First-principles data

Within r2SCAN+D3(BJ), indium mononitride (InN) (P = 20 GPa) is found to have an atomic volume of 14 Å³ per atom. When InN (P63mc) at ambient pressure is measured, the volume is 15.39 Å³/atom (diffraction).
tetragonal IrCuAl4 intermetallic [I422] was studied in PET-OMAD-S (machine-learned potential) (remark: without LO-TO splitting), where its highest Γ-point phonon frequency equals 337 cm-1.
CuAlSeS [Pmm2] was studied in HSE, where its enthalpy of formation equals -0.9 eV/atom.
As substituting for Ge (next to 2 Si and 2 Sn) in SnSi3Ge4 [Pmm2] (25% As) was studied in rSCAN, where its calculated energy gap between occupied and unoccupied states equals 0.000 eV.
Within PBEsol, from the optical spectrum, tetragonal MgIn2 intermetallic [I4/mmm] (wavelength: 633, thickness: 10) is found to have a free-carrier plasma frequency ω_p of 9.18 eV.
Within GGA-PBE, Cu2FeNbS4 [P-42m] is found to have an atomic volume of 21 Å³ per atom.
monoclinic PaPS [P21/c] was studied in r2SCAN+rVV10, where its enthalpy of formation equals -1.4 eV/atom.
monoclinic InGaAl2P4 (indium gallium aluminum phosphide) [Pm] (1:1 superlattice) was studied in LDA (remark: doubtful), where its electron effective mass equals 0.36 mₑ.
Within r2SCAN+U+rVV10, monoclinic RbMnPdBr5 (rubidium manganese palladium bromide) [P21/m] is found to have a total magnetic moment per atom of 0.0 μB per atom.
tetragonal CsCrF4 (cesium chromium fluoride) [P4/mmm] was studied in r2SCAN+U, where its crystallographic density D_x equals 4.39 g/cm3 and its ΔE vs. competing phases equals 11 meV atom⁻¹.
RbDy2CuSe4 [Cmcm] was studied in PBEsol, harmonic, where its Cu-sublattice mean force constant with the PBEsol functional equals 66 N/m.
tetragonal AlBN2 [P-4m2] was studied in PBE+D4, where its calculated E_gap equals 3.1 eV.
WC-type niobium(III) nitride [P-6m2] (P = 1.5 GPa) was studied in r²SCAN, where its mean density of states in a window of roughly ±0.2 eV centred on E_F equals 0.085 states/eV per atom.
Within r2SCAN+D4, hexagonal NeLiBr [P63mc] is found to have a crystallographic density D_x of 2.84 g/cm3 and a ΔE vs. competing phases of 112 meV atom⁻¹.
Cu3NbSe2S2 [Cmm2] (+1% biaxial strain in the (001) plane) was studied in MACE-MPA-0 (machine-learned potential), where its E(ε) − E(0) equals 1.233 meV atom⁻¹ and its mean in-plane stress (negative in compression) equals 0.862 GPa.
Within HSE, orthorhombic Li5Mg2Bi3 intermetallic [Imm2] is found to have a calculated E_gap of 1.0 eV.
tetragonal SrCoSi (strontium cobalt silicide) [P4/nmm] was studied in GGA-PBEsol, where its electron-phonon resistivity at 300 K equals 19 micro-ohm cm.
CsCl-type HfRu was studied in PBEsol+SOC, where its atomic volume equals 16 Å³ per atom. Measurements on it find a volume of 16.90 Å³/atom (diffraction).
La2O(IO3)(IO4) [Pca21] was studied in r²SCAN, where its ε_∞ equals 4.27.
nickeline (nickel monoarsenide) (uniaxial strain ε = +0.75% along [0001]) was studied in CHGNet 0.3.0 (machine-learned potential), where its lowest ω_opt(Γ) (< 0 if imaginary) equals 51.42 cm-1.
Within r²SCAN, tetragonal ZrNbCN [P4/mmm] is found to have a lattice parameter along the a axis of 3.194 angstrom and a lattice constant c of 4.587 angstrom.
Within HSE06@PBE, ZnAl2S4 [Fd-3m] is found to have a calculated E_g^dir of 3.443 eV.
Within GGA-PBEsol, In2GaAs2Sb [I-4m2] is found to have a bulk elastic modulus of 53 GPa.
Within r²SCAN, orthorhombic indium oxide hydroxide (InO(OH)) [Pmn21] is found to have an atomic volume of 10 Å³ per atom. In the lab, it shows a volume of 9.80 Å³/atom (diffraction).
Within r2SCAN+U, monoclinic Ni7O8 (nickel oxide) [P21/m] is found to have a total magnetic moment per atom of 0.0 μB per atom.
Within HSE, CsTlHfO3 [Cmcm] is found to have a calculated E_gap of 4.1 eV.
Within PET-OMat-S (machine-learned potential), trigonal LaAl2As2 (lanthanum aluminum arsenide) [P-3m1] is found to have a bulk elastic modulus of 63 GPa.
Within GGA-PBEsol, B1 yttrium monosulphide (uniaxial strain ∥ [110]: +2%, transverse dimensions constant) is found to have a mean density of states in a window of roughly ±0.2 eV centred on E_F of 0.449 states/eV per atom, an average band velocity magnitude at E_F of 8.738 10⁵ m/s, a ħω_p (directional average) of 6.835 eV, an orientationally averaged ρλ figure of merit of 9.967 10⁻¹⁶ Ω m², an E(ε) − E(0) of 3.850 meV atom⁻¹ and a σ (uniaxial, tension positive) of 3.043 GPa.
FeOF [Pmn21] was studied in r²SCAN, where its enthalpy of formation equals -2.1 eV/atom.
rhombohedral magnesium metasilicate (MgSiO3) [R-3c] was studied in r²SCAN, where its atomic volume equals 10 Å³ per atom. In experiments on MgSiO3 (Pbca), the volume is 10.41 Å³/atom (diffraction).
Within r²SCAN, monoclinic Na2MgGeO4 [Pc] is found to have a pressure coefficient dν/dP of the highest optical mode at Γ of 5.74 cm⁻¹ per GPa, a mode Grüneisen parameter of the highest-frequency zone-center phonon of 0.53, a pressure derivative of the highest Raman-active phonon frequency of 5.74 cm⁻¹ per GPa, a min. mode Gruneisen parameter at Γ (wavenumbers over 50 cm⁻¹) of -0.33 and a bulk modulus from hydrostatic compression of 73 GPa.
Within r²SCAN, cubic UMgPt2 intermetallic [Fm-3m] is found to have a crystallographic density D_x of 14.01 g/cm3, a ΔE vs. competing phases of 78 meV atom⁻¹, a cohesive energy of 5.43 eV/atom and an electronic density of states at the Fermi level N(E_F) of 0.89 per eV per atom.